DFT results

MgGa₄ in I4/m by PBEsol -> formation energy per atom -0.07 eV atom⁻¹
Y₂MgNiO₆ in P2₁/c by r2SCAN+U -> formation energy per atom -2.85 eV atom⁻¹
Np(PO₄)Cl in C2/m by r2SCAN+U -> formation energy per atom -2.87 eV atom⁻¹
Mo6Al7 in R-3m by PET-OMat-S (machine-learned potential) -> formation energy per atom -0.11 eV atom⁻¹
brucite Mg(OH)₂ by optB86b-vdW -> formation energy per atom -1.83 eV atom⁻¹ [experiment: formation enthalpy -924.3 kJ/mol (at 298 K)]
MoOsIrPt in P2/m by LDA -> formation energy per atom -0.16 eV atom⁻¹
IrRh₃In₄ in Im3̄m by PET-OMAD-S (machine-learned potential) -> formation energy per atom -0.34 eV atom⁻¹
Zr₂NiPd₃Al₂ in P3m1 by r²SCAN -> formation energy per atom -0.79 eV atom⁻¹